Task: estimate the r²SCAN result for Mg7Pd2Ga2 (C2/m, #12).
Answer: E_hull 5 meV atom⁻¹, cohesive energy 2.73 eV atom⁻¹, total DOS at the Fermi energy 0.29 per eV per atom, band value of the electronic specific heat coefficient 7.6 mJ/(mol K²) and D_calc 4.29 g/cm3

Q: What does PBEsol+DMFT give for TiMoS2Se2 (P3m1) (-1.5% uniaxial strain along [11-20])?
A: The electronic specific-heat coefficient γ is 2.028 mJ/(mol K²).

Q: What does PBEsol give for TaRu2Ti (Fm-3m, #225)?
A: The frequency of the lowest Γ-point optical mode (negative values denote imaginary frequencies) is 167.4 cm-1, the mean linear thermal expansivity at 300 K is 7.199 ppm/°C, the mean Gruneisen parameter ⟨γ⟩ (300 K) is 2.041, the constant-pressure heat capacity (Cp) at 300 K is 97.72 J/(mol K) and the entropy at 298.15 K is 132.64 J/(mol K).

Q: What does r²SCAN give for ordered Ba0.25Ca0.75Al2 (P3m1, #156)?
A: The E_hull is 59 meV atom⁻¹, the cohesive energy is 3.37 eV atom⁻¹, the total DOS at the Fermi energy is 0.46 per eV per atom, the band value of the electronic specific heat coefficient is 3.27 mJ/(mol K²) and the D_calc is 2.92 g/cm3.

Task: estimate the harmonic phonons (r2SCAN+U, with PBEsol+U's Born charges) result for Li11NiV3O10F5 (C2, #5).
Answer: first phononic bandgap edge ratio f_upper/f_lower from r2SCAN+U (1 when there is no gap) 1, zero-point vibrational energy (ZPVE) calculated with r2SCAN+U 67.8 meV atom⁻¹, r2SCAN+U vibrational entropy S_vib at 298 K 486 J/(mol K), harmonic lattice specific heat at T = 298 K at the r²SCAN+U level 573 J/(mol K) and harmonic volumetric heat capacity at 298 K (r2SCAN+U) 3.76 MJ/(m³·K)

Q: What does r²SCAN give for Cu2Sb with In substituted for 4 of the 8 Sb atoms (remark: it fails the test of stability)?
A: The volume change vs. the unreacted elements is -8.64 %, the heat of formation (ΔH_form) is 0.0260 eV/atom and the ΔE vs. competing phases is 0.11 eV/atom.

Task: estimate the r²SCAN result for BaGd2O4 (Pnma).
Answer: average atomic volume at 300 K 16.34 A^3/atom, ρ(300 K) 7.49 g/cm3, B_static 115 GPa, bulk modulus at 0 K 113 GPa, bulk modulus at 300 K 111 GPa and constant-pressure heat capacity at 300 K 154.0 J/(mol K)

Task: estimate the PBEsol+DMFT result for Co2CuIn2 (I4/mmm, #139).
Answer: electronic specific-heat coefficient γ 89.55 mJ/(mol K²)

Task: estimate the PBEsol result for silicon (Si) (Ia-3, #206) (at 4 GPa).
Answer: frequency of the lowest Γ-point optical mode (negative values denote imaginary frequencies) 132.8 cm-1, constant-pressure heat capacity (Cp) at 300 K 20.32 J/(mol K) and entropy at 298.15 K 22.22 J/(mol K)
In experiments on Si (Fd-3m) at ambient pressure, the heat capacity is 20 J/(mol K) (300 K). In experiments on Si (diamond, Fd-3m) at ambient pressure, the standard entropy is 18.8 J/(mol K) (298 K).

Task: estimate the r²SCAN result for Y3ZnC (Pm-3m, #221).
Answer: E_hull 59 meV atom⁻¹, cohesive energy 4.64 eV atom⁻¹, total DOS at the Fermi energy 0.47 per eV per atom, band value of the electronic specific heat coefficient 5.55 mJ/(mol K²) and D_calc 4.91 g/cm3

Task: estimate the r²SCAN result for LaNi2In2 (C2/m, #12).
Answer: E_hull 0.0 meV atom⁻¹, cohesive energy 4.06 eV atom⁻¹, total DOS at the Fermi energy 0.56 per eV per atom, band value of the electronic specific heat coefficient 6.60 mJ/(mol K²) and D_calc 7.86 g/cm3

Q: What does r²SCAN give for Nb5Cu (Cmmm, #65)?
A: The E_hull is 71 meV atom⁻¹, the cohesive energy is 5.94 eV atom⁻¹, the total DOS at the Fermi energy is 1.04 per eV per atom, the band value of the electronic specific heat coefficient is 14.76 mJ/(mol K²) and the D_calc is 8.59 g/cm3.

Task: estimate the r²SCAN result for La2Ni3PtGe4 (P-4m2, #115).
Answer: E_hull 3 meV atom⁻¹, cohesive energy 5.09 eV atom⁻¹, total DOS at the Fermi energy 0.54 per eV per atom, band value of the electronic specific heat coefficient 12.7 mJ/(mol K²), D_calc 8.87 g/cm3 and ΔHf (incl. SOC) -0.782 eV atom⁻¹

Q: What does r²SCAN give for Dy3Ag4Sn4 (Immm, #71) (remark: 4f levels left out)?
A: The E_hull is 9 meV atom⁻¹, the total DOS at the Fermi energy is 0.21 per eV per atom, the band value of the electronic specific heat coefficient is 5.3 mJ/(mol K²), the D_calc is 9.13 g/cm3 and the ΔHf (incl. SOC) is -0.535 eV atom⁻¹.

Q: What does r²SCAN give for Li3Au3Zn2 (Immm)?
A: The E_hull is 2 meV atom⁻¹, the cohesive energy is 2.70 eV atom⁻¹, the total DOS at the Fermi energy is 0.22 per eV per atom, the band value of the electronic specific heat coefficient is 4.24 mJ/(mol K²), the D_calc is 10.4 g/cm3 and the ΔHf (incl. SOC) is -0.466 eV atom⁻¹.

Task: estimate the PBEsol+DMFT result for an ultrathin sheet of Ni2SnTe2 (two layers, turned 180°, Te over Sn).
Answer: electronic specific-heat coefficient γ 8.425 mJ/(mol K²)